DFT results

We ran r2SCAN on CaScAu4Ga2 (No. 166) and found that its calculated VBM–CBM gap is 0.0 eV.
We ran HSE06 on C13H9IN2O6 (No. 2) and found that its calculated VBM–CBM gap is 3.1 eV.
When NaAuC2 (No. 123) (under biaxial strain of +1% in the (001) plane) is calculated with PBEsol, the calculated VBM–CBM gap is 1.0 eV.
In the lab, unstrained CeO2 (fluorite, Fm-3m) shows a band gap of 3.23 eV (diffuse reflectance). When fluorite ceria (under biaxial strain of -1.5% in the (110) plane) is calculated with r2SCAN0+SOC, the calculated VBM–CBM gap is 4.5 eV.